Measurements on SrS (Fm-3m) find a heat capacity of 48.7 J/(mol K) (298 K). r²SCAN gives SrS (Pm-3m) a molar heat capacity at constant volume at 50 K of 18.8 J/(mol K), a molar heat capacity at constant volume at 100 K of 35.4 J/(mol K), a molar heat capacity at constant volume at 200 K of 45.2 J/(mol K), a molar heat capacity at constant volume at 298 K of 47.8 J/(mol K), a molar heat capacity at constant volume at 600 K of 49.4 J/(mol K) and a molar heat capacity at constant volume at 1000 K of 49.6 J/(mol K).

r²SCAN+rVV10 gives amorphous Ta60Nb40 oxide (remark: a learned potential made the glass) a vibrational entropy at 300 K of 2.43 k_B per atom and a phonon zero-point energy of 71.5 meV/atom.

r²SCAN gives Ti$_{2}$Ir$_{6}$B (Fm-3m, no. 225) a distance to the convex hull of 5 meV/atom, a cohesive energy of 7.24 eV per atom, a total DOS at the Fermi energy of 0.33 per eV per atom, a γ$_{band}$ of 7.02 mJ/(mol K²), a ρ$_{calc}$ of 16.98 g/cm3 and a ΔH$_{f}$ (incl. SOC) of -0.738 eV per atom.

r²SCAN predicts that MnCu$_{4}$Au (Cmmm, no. 65) has a distance to the convex hull of 48 meV/atom, a cohesive energy of 3.77 eV per atom, a total DOS at the Fermi energy of 0.34 per eV per atom, a γ$_{band}$ of 4.86 mJ/(mol K²), a ρ$_{calc}$ of 10.69 g/cm3 and a ΔH$_{f}$ (incl. SOC) of -0.078 eV per atom.

PBEsol+DMFT predicts that SnVSe$_{2}$Te$_{2}$ (P3m1, no. 156) has a Sommerfeld constant of 23.610 mJ/(mol K²).

r²SCAN+rVV10 gives AlPSe3S (P1) a S$_{vib}$(50 K) of 25.8 J/(mol K), a S$_{vib}$(100 K) of 67.8 J/(mol K), a S$_{vib}$(200 K) of 135.6 J/(mol K), a S$_{vib}$(298 K) of 185.4 J/(mol K), a S$_{vib}$(600 K) of 282.6 J/(mol K) and a S$_{vib}$(1000 K) of 357.6 J/(mol K).

r²SCAN gives VMnFe6 (Pm-3) a distance to the convex hull of 118 meV/atom, a cohesive energy of 4.44 eV per atom, a total DOS at the Fermi energy of 0.57 per eV per atom, a γ$_{band}$ of 10.80 mJ/(mol K²) and a ρ$_{calc}$ of 7.49 g/cm3.

In the lab, AlBO3 (R-3c) shows a bulk modulus of 207.2 GPa (synchrotron powder XRD in a diamond anvil cell at room temperature). first-order quasi-harmonic phonons in HSE06 (with r²SCAN's k-mesh correction) predicts that calcite-type aluminium orthoborate (AlBO3) has a mean linear thermal expansivity α$_{V}$/3 at 300 K from HSE06 of 5.4 ppm/K, a mean α$_{L}$ (HSE06, 300–1000 K) of 7.2 ppm/K, a mode-averaged Gruneisen parameter ⟨γ⟩ from HSE06 at T = 300 K of 1.17, a thermal pressure coefficient γ$_{V}$ at 300 K calculated with HSE06 of 3.41 MPa/K, a HSE06 bulk modulus (Reuss average) at 300 K of 210.2 GPa and a C$_{p}$(300 K) from HSE06 of 70.0 J/(mol K).